Simulation summary

Compound; Symmetry; System; measured; Functional; Remark; Result
bcc V; -; -0.5% biaxial strain in the (001) plane; unstrained V (bcc, Im-3m): electron–phonon coupling constant = 0.6; DFT-PBEsol; doubtful; electron-phonon coupling constant λ 1.542
C1 Zr1; Fm-3m, #225; on the lattice of TaC; -; DFT-r2SCAN; -; "electron-phonon coupling constant λ 0.133; electrons' mean free path at 300 K 41.58 nm"
P1 Ta1; P63/mmc, #194; -; -; DFT-PBEsol; doubtful; electron-phonon coupling constant λ 0.377
fluorite-type LaH2; -; -; -; DFT-r2SCAN; -; "electron-phonon coupling constant λ 0.260; electrons' mean free path at 300 K 8.103 nm"
NaCl-type HfC; -; -; -; DFT-PBEsol; -; "electron-phonon coupling constant λ 0.177; electrons' mean free path at 300 K 24.22 nm"
Na; Im-3m; -0.5% biaxial strain in the (110) plane; unstrained Na (Im-3m): electron–phonon coupling constant = 0.16 (empirical, from tunnelling, Tc and specific heat); DFT-PBEsol; -; "electron-phonon coupling constant λ 0.180; electrons' mean free path at 300 K 39.49 nm"
hcp Zr; -; -1% biaxial strain in the (0001) plane; unstrained Zr (P63/mmc): electron–phonon coupling constant = 0.41 (empirical value); DFT-PBEsol; doubtful: the k-mesh, or the interpolation on it, may be too coarse; electron-phonon coupling constant λ 0.757
hexagonal PdTe; -; at 1 GPa; PdTe (P63/mmc) at ambient pressure: electron–phonon coupling constant = 0.7 (polycrystal, by McMillan's formula, McMillan formula from Tc and a Debye temperature of 200 K); DFT-PBEsol; doubtful; electron-phonon coupling constant λ 0.635
Al; Fm-3m; at 9 GPa; Al (fcc, Fm-3m) at ambient pressure: electron–phonon coupling constant = 0.42 (proximity tunnelling spectroscopy); DFT-PBEsol; -; "electron-phonon coupling constant λ 0.310; electrons' mean free path at 300 K 32.14 nm"
rock salt ScAs; -; at 2 GPa; -; DFT-PBEsol; -; "electron-phonon coupling constant λ 0.116; electrons' mean free path at 300 K 28.84 nm"
C15 LaNi2; Fd-3m; -; -; DFT-PBEsol; doubtful; "electron-phonon coupling constant λ 0.337; electrons' mean free path at 300 K 4.987 nm"
fcc Ag; -; -; electron–phonon coupling constant = 0.1 (empirical, from tunnelling, Tc and specific heat); DFT-PBEsol; -; "electron-phonon coupling constant λ 0.122; electrons' mean free path at 300 K 52.65 nm"
rock salt LaS; Fm-3m, #225; -; -; DFT-r2SCAN; doubtful: the k-mesh, or the interpolation on it, may be too coarse; electron-phonon coupling constant λ 0.421
Ti; Fm-3m, #225; -; Ti (P63/mmc): electron–phonon coupling constant = 0.38 (empirical, from tunnelling, Tc and specific heat); DFT-PBEsol; -; "electron-phonon coupling constant λ 1.187; electrons' mean free path at 300 K 1.627 nm"
blue gold (AuIn2); -; -; -; DFT-PBEsol; -; "electron-phonon coupling constant λ 0.386; electrons' mean free path at 300 K 15.52 nm"
B2 AlRu; Pm-3m, #221; -; -; DFT-r2SCAN; -; "electron-phonon coupling constant λ 0.392; electrons' mean free path at 300 K 8.730 nm"
Al5 Ta3; P4/mmm, #123; -; -; DFT-PBEsol; doubtful; electron-phonon coupling constant λ 0.686
B2 HfRu; -; -; -; DFT-r2SCAN; -; "electron-phonon coupling constant λ 0.103; electrons' mean free path at 300 K 52.22 nm"
VB; Cmcm; on the lattice of TaB; -; DFT-PBEsol; -; "electron-phonon coupling constant λ 0.302; electrons' mean free path at 300 K 6.490 nm"
orthorhombic OsB2; -; +2.4% biaxial strain in the (010) plane, other dimensions held; unstrained OsB2 (orthorhombic, Pmmn): electron–phonon coupling constant = 0.41 (ceramic, by McMillan's formula, heat capacity and Tc); DFT-PBEsol; -; "electron-phonon coupling constant λ 0.493; electrons' mean free path at 300 K 6.114 nm"
B2 AuZn; Pm-3m; at 20 GPa; -; DFT-PBEsol; -; "electron-phonon coupling constant λ 0.363; electrons' mean free path at 300 K 17.98 nm"
Mg2La; Fd-3m; -; -; DFT-r2SCAN; -; "electron-phonon coupling constant λ 0.542; electrons' mean free path at 300 K 3.817 nm"
γ-TiAl; -; +2% uniaxial strain along [110]; -; DFT-PBEsol; -; "electron-phonon coupling constant λ 0.446; electrons' mean free path at 300 K 4.950 nm"
InTe-II; -; at 6 GPa; InTe (cubic rocksalt, Fm-3m) at ambient pressure: electron–phonon coupling constant = 0.63 (by McMillan's formula, specific heat with McMillan formula); DFT-PBEsol; -; "electron-phonon coupling constant λ 0.460; electrons' mean free path at 300 K 10.44 nm"